formula	space group	case	theory	V/N [A^3/atom]	observed
intermetallic MnRu$_{4}$Pb$_{3}$	I4/mmm	+0.8% biaxial strain in the (001) plane	PBEsol	17	-
intermetallic V$_{6}$ZnIn	P4/mmm	-	r2SCAN	15	-
Fr$_{2}$K$_{5}$O$_{2}$Cl$_{3}$	I4/mmm	-	r2SCAN+rVV10	30	-
lanthanum yttrium lutetium oxide LaY$_{2}$LuO$_{6}$	P3m1	-1% biaxial strain in the (0001) plane	PBEsol	14	-
intermetallic NbRh	P2$_{1}$/m	-	PBEsol	15	NbRh (P4/mmm): volume = 15.38 Å³/atom (diffraction)
Sc2Zr2Rh3	R-3m	-	r2SCAN	19	-
Mn$_{3}$OF$_{5}$	P1	-	r2SCAN+U	12	-
intermetallic HfTaAl	P6$_{3}$/mmc	-	LDA	17	-
Rb2BaSnTe4	I-42m	-	r2SCAN+rVV10	39	-
RhPt8	I4/mmm	+1.5% uniaxial strain along [001]	r2SCAN+SOC	15	-
Hg4SeTe3	I-42m	-	Stillinger-Weber (force field)	32	-
Ag2CuAsTe4	I-4	-	r2SCAN	30	-
TiVAg	I4/mmm	-	r2SCAN	17	-
uranium tungsten carbide U$_{2}$W$_{2}$C$_{3}$	C2/m	-	r2SCAN	14	-
RuO2	P42/mnm	-2% biaxial strain in the (001) plane	r2SCAN	10	unstrained RuO2 (P42/mnm): volume = 10.46 Å³/atom (diffraction)
CuPSe	Pnma	-	r2SCAN	19	-
Li2BeSiO4	Pc	-	r2SCAN+rVV10	9	volume = 8.88 Å³/atom (diffraction)
C$_{7}$H$_{12}$O$_{2}$	P2$_{1}$	-	r2SCAN+rVV10	8	volume = 8.64 Å³/atom (150 K, diffraction)
Al2MoSe4	P-1	-	r2SCAN+rVV10	24	-
beryllium titanium oxide Be$_{2}$TiO$_{4}$	Cmmm	-	r2SCAN	8	-
ordered Mn$_{2}$Ga$_{0.5}$Al$_{2.5}$	C2/m	-	r2SCAN	15	-
CrVO$_{2}$(OH)$_{2}$	P2$_{1}$/c	-	r2SCAN+rVV10	8	-
ordered K1.5Na0.5PuO3	C2/c	-	r2SCAN+U	16	-
cesium copper zirconium selenide CsCuZrSe$_{3}$	Cmcm	-	r2SCAN+rVV10	26	volume = 26.32 Å³/atom (153 K, diffraction)